In3P2SBr [Pmn21] / HSE / calculated lowest direct bandgap: 1.82 eV
orthorhombic CsZnAs [Cmce, No. 64] / r²SCAN / ion-clamped dielectric constant (r²SCAN): 7.82
hexagonal terbium diboride [P6/mmm, No. 191] / r²SCAN / atomic volume: 12.3 A^3/atom [observed: volume 12.20 Å³/atom (diffraction)]
Li3Pd2Pt [P-6m2], wavelength: 633, thickness: 10 / r²SCAN / lowest of the three principal plasma energies: 3.34 eV / R at 633 nm: 59 % / −ε′/ε″ (633 nm): 0.73 / color coordinate L*: 80 / red–green coordinate a*: 0.00 / CIE b*: 2
monoclinic Si5C3 [Pm, No. 6], Bi replacing Si (Bi(Si)) (site 4 of 5), on 1 of 20 sublattice sites / WC (remark: doubtful: it includes the strain energy of another functional's geometry) / substitutional energy: 3.64 eV
tetragonal Cs2CaSnO4 [I-4, No. 82] / r²SCAN / ion-clamped dielectric constant (r²SCAN): 3.05
rhombohedral Cu3SbSe3 [R-3, No. 148] / r2SCANh / magnetic moment per atom: 0.00 μ_B/atom
periclase (magnesium oxide) / PET-OMAD-S (machine-learned potential) / atomic volume: 9.4 A^3/atom [observed: volume 9.35 Å³/atom (300 K, diffraction)]
Mo2SSe3, sheet, -3% uniaxial strain along a shortest lattice vector / GFN1-xTB (tight binding) / calculated min. direct gap: 1.467 eV
tetragonal Ti2MoGe2 [P4/mbm, No. 127] / r²SCAN / ΔHf: -0.60 eV/atom
tetragonal bismuth zinc titanate [I4mm, No. 107] / rev-vdW-DF2 / volumetric mass density: 7.74 g/cm3 / E_hull (compound itself excluded from the hull): 51 meV atom⁻¹
trigonal Pt2Al3 [P-3m1, No. 164] / r²SCAN / r2SCAN plasma frequency: 5.55 eV / 300 K resistivity of 8-nm-wide square nanowires calculated with the r²SCAN functional: 20.4 μΩ cm / phonon-limited resistivity at 77 K from the Ziman formula (r2SCAN): 0.76 μΩ cm / temperature coefficient of the phonon-limited resistivity at room temperature in r2SCAN: 0.39 % per K / r2SCAN Drude scattering time τ at room temperature: 26.6 fs / resistivity anisotropy ρ_max/ρ_min: 1.82
cubic Cs2TlInF6 [Fm-3m, No. 225] / PBE0 / atomic volume: 21.8 A^3/atom
V4CN3 [P63/mmc] / r²SCAN / magnetic moment per atom: 0.00 μ_B/atom
tetragonal Si(O2)2 [I41/amd, No. 141] / r²SCAN / volumetric mass density: 2.22 g/cm3 / E_hull (compound itself excluded from the hull): 723 meV atom⁻¹ / crystal binding energy relative to isolated atoms: 4.31 eV/atom
trigonal AgTi2VSe6 [P312, No. 149] / r2SCAN+rVV10 / atomic volume: 21.7 A^3/atom